DFT results

compound & symmetry & system & experiment & method & remark & result \\
\hline
orthorhombic thallium actinium oxide TlAc$_3$O$_6$ & Cmc2$_1$, orthorhombic & - & - & DFT-r2SCAN & - & EFG V$_{zz}$ (Tl) -20.6 ×10²¹ V/m²; electric field gradient asymmetry η at the thallium nucleus 0.60 \\
rhombohedral La-Ni-Zn-Al compound LaNiZnAl & R3m, rhombohedral & - & - & DFT-r2SCAN & - & La 5d partial density of states at the Fermi level per eV per La atom 1.28; La 4f partial density of states at the Fermi level per eV per La atom 0.11; Ni 3d partial density of states at the Fermi level per eV per Ni atom 0.57; Zn 3d partial density of states at the Fermi level per eV per Zn atom 0.016; Al 3p partial density of states at the Fermi level per eV per Al atom 0.75 \\
orthorhombic Sr-Mg-In compound SrMgIn$_4$ & Immm, orthorhombic & - & - & DFT-r2SCAN & - & unscreened free-electron (Drude) plasma energy 4.72 eV; minimum principal-axis bare plasma energy ħω_p,min 4.03 eV; lowest bulk plasmon energy 11.08 eV; Q$_{LSP}$ (−ε′/ε″) at 633 nm 0.44; opaque-surface solar absorptance α$_{sol}$ 34 %; T$_{lum}$ (film thickness 10 nm) 15 % \\
orthorhombic Hf-In compound Hf$_2$In$_3$ & Fdd2, orthorhombic & - & - & DFT-r2SCAN & - & real part of the dielectric constant at a wavelength of 633 nm 1.8; optical dielectric constant (imaginary part, 633 nm) 24 \\
tetragonal Mg-Au-Zn compound Mg$_3$AuZn$_2$ & P4/mmm, tetragonal & - & - & DFT-r2SCAN & - & interband part of Im ε(ω) at a photon energy of 0.5 eV 96; interband part of Im ε(ω) at a photon energy of 0.75 eV 86; interband part of Im ε(ω) at a photon energy of 1 eV 67; interband part of Im ε(ω) at a photon energy of 1.25 eV 41; interband part of Im ε(ω) at a photon energy of 1.5 eV 24; interband part of Im ε(ω) at a photon energy of 2 eV 11 \\
hcp Ag & P63/mmc & (10-11) surface, 10.9 Å film & - & DFT-r2SCAN & - & density of states within about 0.2 eV of the Fermi energy 0.285 states/eV per atom \\
C6H8Cl6Cu2N4 & P-1 & -2.4% biaxial strain in the (001) plane, other dimensions held & - & SOGGA11 & not the ground state & net spin moment 0.08 μB/atom \\
orthorhombic Ta-W-Sn compound Ta$_{14}$WSn & Cmmm, orthorhombic & - & - & DFT-r2SCAN & - & hyperbolic spectral bandwidth Δ(ħω) 0.00 eV; average imaginary part of the interband relative permittivity (800–2500 nm) 44 \\
I4/mmm TiH2(101) on Immm Sr2PdO3(001) & - & - & - & r2SCAN+rVV10 & - & minimum distance across the interface d$_{min}$ 1.86 angstrom; interface dipole potential step ΔV 1.97 eV \\
tetragonal strontium lanthanum iridium germanide SrLaIr$_4$Ge$_4$ & P4/mmm, tetragonal & - & - & DFT-r2SCAN & - & unscreened free-electron (Drude) plasma energy 4.06 eV; minimum principal-axis bare plasma energy ħω_p,min 3.21 eV; lowest bulk plasmon energy 14.87 eV; opaque-surface solar absorptance α$_{sol}$ 50 %; T$_{lum}$ (film thickness 10 nm) 34 %; hyperbolic spectral bandwidth Δ(ħω) 0.29 eV \\
monoclinic lithium silver plutonium selenide LiAgPu$_2$Se$_4$ & P2/m, monoclinic & - & - & DFT-r2SCAN & - & average Bader charge of Li 0.91 e; average Bader charge of Ag 0.41 e; average Bader charge of Pu 1.71 e; average Bader charge of Se -1.19 e \\
cubic perovskite potassium tantalate & - & uniaxially strained by +2% along [111] & unstrained KTaO3 (Pm-3m): smallest direct gap = 4.15 eV (295 K, spectroscopic ellipsometry) & DD-r2SCANH & - & computed smallest direct gap 4.751 eV \\
orthorhombic scandium lutetium telluride ScLuTe$_3$ & Cmc2$_1$, orthorhombic & - & - & HSE06+D3(BJ) & - & computed smallest direct gap 1.032 eV; hole effective mass (harmonic mean over directions) 0.297 m_0 \\
tetragonal barium zirconium niobium oxide Ba$_4$ZrNb$_9$O$_{18}$ & I4/mmm, tetragonal & - & - & Meep, on r2SCAN & - & wire grid polarizer contrast ratio at 365 nm 12.6 dB; pass-axis transmittance of the wire grid at 365 nm 66 % \\
tetragonal Ba-Au-Bi compound BaAu$_4$Bi$_2$ & I4/mmm, tetragonal & - & - & r2SCAN+rVV10 & - & EFG V$_{zz}$ (Bi) 9.97 ×10²¹ V/m²; electric field gradient asymmetry η at the bismuth nucleus 0.00; abs(C$_Q$) for Bi 102 MHz; maximum bismuth nuclear quadrupole resonance (NQR) frequency 17.0 MHz \\
trigonal europium copper zinc phosphide Eu$_3$Cu$_2$Zn$_2$P$_4$ & P-3m1, trigonal & - & - & DFT-r2SCAN & - & abs. cross section per particle volume (small sphere in water, 400–700 nm) 8.4 μm²/μm³; abs. cross section per particle volume (small sphere in water, 700–1350 nm) 3.4 μm²/μm³ \\